Calculated properties

## C2H3InO5 in I-42d
r2SCAN+rVV10 shifted to the HSE06 gap results
refractive index at long wavelengths: 1.63
electronic permittivity: 2.65
refractive index at 589 nm: 1.64
birefringence at long wavelengths: 0.068
birefringence at 589 nm: 0.072
Abbe number: 52

## magnesium tantalum oxide MgTa2O6 in Pmn21
r2SCAN shifted to the HSE06 gap results
refractive index at long wavelengths: 2.10
electronic permittivity: 4.43
refractive index at 589 nm: 2.16
birefringence at long wavelengths: 0.073
birefringence at 589 nm: 0.081
Abbe number: 28
observed: MgTa2O6 (P42/mnm): refractive index 2.18 (along c, direct focusing in a polarizing microscope)

## barium niobium fluoride BaNbF6 in R-3m
r2SCAN shifted to the HSE06 gap results
refractive index at long wavelengths: 1.39
electronic permittivity: 1.94
refractive index at 589 nm: 1.42
birefringence at long wavelengths: 0.010
birefringence at 589 nm: 0.019
onset of direct absorption at 1 per μm: 2.37 eV

## C11H13BrO2Se in Cc
r2SCAN+rVV10 shifted to the HSE06 gap results
refractive index at long wavelengths: 1.80
electronic permittivity: 3.23
refractive index at 589 nm: 1.84
birefringence at long wavelengths: 0.295
birefringence at 589 nm: 0.331
Abbe number: 22

## CaLa2HfO6 in P21/c
r2SCAN shifted to the HSE06 gap results
refractive index at long wavelengths: 1.97
electronic permittivity: 3.89
refractive index at 589 nm: 2.00
birefringence at long wavelengths: 0.044
birefringence at 589 nm: 0.047
Abbe number: 46

## BrCaEuN in R3m
r2SCAN shifted to the HSE06 gap results
refractive index at long wavelengths: 2.54
electronic permittivity: 6.47
refractive index at 589 nm: 2.54
birefringence at long wavelengths: 0.252
birefringence at 589 nm: 0.070
onset of direct absorption at 1 per μm: 1.52 eV

## cesium lead gallium fluoride CsPb2GaF8 in P-1
r2SCAN shifted to the HSE06 gap + spin-orbit coupling results
refractive index at long wavelengths: 1.67
electronic permittivity: 2.80
refractive index at 589 nm: 1.70
birefringence at long wavelengths: 0.038
birefringence at 589 nm: 0.041
Abbe number: 39

## pyrochlore-type O7Sc2Si2
r2SCAN shifted to the HSE06 gap results
refractive index at long wavelengths: 1.94
electronic permittivity: 3.76
refractive index at 589 nm: 1.97
Abbe number: 50
onset of direct absorption at 1 per μm: 5.77 eV
calculated onset above band gap: 0.10 eV
observed: O7Sc2Si2 (thortveitite, C2/m): refractive index 1.793 (single crystal, at 589 nm, middle principal value)